At the r2SCAN level, tetragonal YSc4Zn5 (P4/mmm, No. 123) shows a mean atoms-in-molecules (AIM) charge on Y of 1.45 e, a mean atoms-in-molecules (AIM) charge on Sc of 1.45 e and a mean atoms-in-molecules (AIM) charge on Zn of -1.45 e.
At the r2SCAN level, CsNdNb2O7 (Pmc21) (remark: 4f levels left out) shows a hull distance of 13 meV atom⁻¹ and a density of 5.66 g cm⁻³.
According to r2SCAN, tetragonal Hf2Pd3Au (P4mm, No. 99) has a wavelength of the reflectance dip of 640 nm and a reflectivity at the dip of 33 %.
According to r2SCAN shifted to the HSE06 gap, trigonal KMgAlH6 (P312, No. 149) has a photon energy hν at the 1 per micron onset of direct absorption of 5.22 eV, a calculated absorption onset energy minus bandgap of 1.04 eV, a photon energy hν at the 10 per micron onset of direct absorption of 5.63 eV, an α at 589 nm (direct transitions only) of 0.00 per μm and an ideal solar cell efficiency η (thickness L = 0.5 μm, direct absorption) of 0.0 %.
At the r2SCAN+rVV10 level, rhombohedral Sn3Te4(0001) (R-3m, No. 166) shows a workfunction of 4.98 eV.
At the r2SCAN level, monoclinic PbTeF6 (P2_1/c, No. 14) shows a DOS effective mass md* of the conduction band of 4.4 m_0, a conduction band effective density of states Nc at room temperature of 2.3e+20 per cm³, an energy separation to the next conduction band of 0.00 eV, a mh* of 2.5 m_0, a m*_DOS,h of 3.2 m_0 and a valence-band effective DOS at room temperature of 1.4e+20 per cm³.
At the r2SCAN level, hexagonal K3Nb8O21 (P6_3/mcm, No. 193) shows an average volume per atom of 13.7 A^3/atom. In experiments on K3Nb8O21 (P63/mcm), the volume is 13.68 Å³/atom (diffraction).
According to r2SCAN+rVV10, monoclinic Tl2MnTi2Se6 (C2/m, No. 12) has a mh* along [101] of 0.32 m_0, an effective hole mass parallel to b of 0.47 m_0 and an effective mass of holes in a direction inclined at 12° to [10−1] of 0.80 m_0.
At the r2SCAN+U level, tetragonal MgMnInO4 (P4_122, No. 91) shows an electron effective mass of 1.70 m_0.
According to r2SCAN+rVV10, Ag2HgSiTeS3 (Cm) has a bulk modulus K of 50 GPa.
According to HSE06, an oxygen–zirconium divacancy in HfZrO4 (Pc, No. 7) (chemically ordered alloy) (remark: the host may rearrange around v_O–v_Zr(+1); the host may rearrange around v_Zr(-1); v_Zr can rearrange into a lower defect) has a binding energy of the complex ((Vac_O–Vac_Zr)^+ formed from Vac_O^2+ + Vac_Zr^-, isolated defects minus complex) of 1.67 eV.
According to r2SCAN+rVV10, CaCu5-type ThIr5 (10-10) covered by orthorhombic TiGe2 (010) has a work of separation (WoS) of 3.42 J m-2, a shortest interfacial contact distance of 2.42 Å and a work function difference (TiGe2 minus ThIr5) of -1.07 eV.
According to LDA, tetragonal MnPt2Al (P4/mmm, No. 123) (remark: not the ground state) has an electronic density of states near the Fermi level (within about 0.2 eV) of 0.524 states/eV per atom, a ⟨vF⟩ of 4.271 10⁵ m/s, a spin polarisation of the electronic states near the Fermi level of -35.68 % and a highest spin moment of any atom of 3.570 μB.
At the DD-RSH-CAM with spin-orbit coupling level, orthorhombic Zn5Te4Se (Imm2, No. 44) shows an offset of the lowest direct gap above the band gap calculated with DD-RSH-CAM of 0.00 eV.
According to r2SCAN + spin-orbit coupling, Ba2PbAs2O6 (R-3m) has a VB spin splitting of 0.00 meV, a linear-in-k valence-band spin-splitting parameter of 0.00 eV Å, a spin splitting of the conduction band of 0.00 meV and a k-linear conduction-band spin-splitting coefficient of 0.00 eV Å.
According to r2SCAN, orthorhombic Pd5Pt6Al (Cmmm, No. 65) has a spin polarisation P(EF) of -9 %.